First-principles data

NiSi4Ti in P4/mmm, #123 (biaxially strained by +0.8% in the (100) plane) was studied in r2SCAN, where its lattice constant c equals 6.959 Å, its density equals 4.116 g/cc, its mean nearest-neighbour distance equals 2.398 Å, its shortest Ni–X distance (X in the first shell) equals 2.348 Å, its maximum first-shell Ni–neighbour separation r_max equals 2.354 Å and its out-of-plane strain ε⊥ for the (100) orientation equals -0.532 %. Experiment gives CO2 (solid, Pa-3) a density of 1.565 g/cm³ (193 K). CO2-III in Cmce was studied in HSE06+D3, where its lattice constant c equals 6.562 Å, its density equals 1.606 g/cc and its mean nearest-neighbour distance equals 1.162 Å. Within PBEsol, CoGaMn in I4mm, #107 (remark: doubtful) is found to have a lattice constant c of 8.237 Å. BaN2S2Sr4 in C2/m, #12 was studied in r2SCAN (remark: doubtful: two programs disagree under PBEsol), where its lattice constant c equals 8.202 Å. Measurements on unstrained Ba3Nb2O8 (R-3m) find a = 6.048, c = 21.289 Å (diffraction). Within r2SCAN, palmierite-type Ba3Nb2O8 in R-3m, #166 (biaxially strained by -2% in the (10-10) plane) is found to have a lattice constant c of 20.93 Å, a density of 5.415 g/cc, a mean nearest-neighbour distance of 2.015 Å, a maximum first-shell Ba–neighbour separation r_max of 2.764 Å and an out-of-plane strain ε⊥ for the (10-10) orientation of 2.294 %. Within r²SCAN+rVV10, GeHgSe in P3m1, #156 (remark: doubtful: two programs disagree under rev-vdW-DF2) is found to have a lattice constant c of 5.686 Å.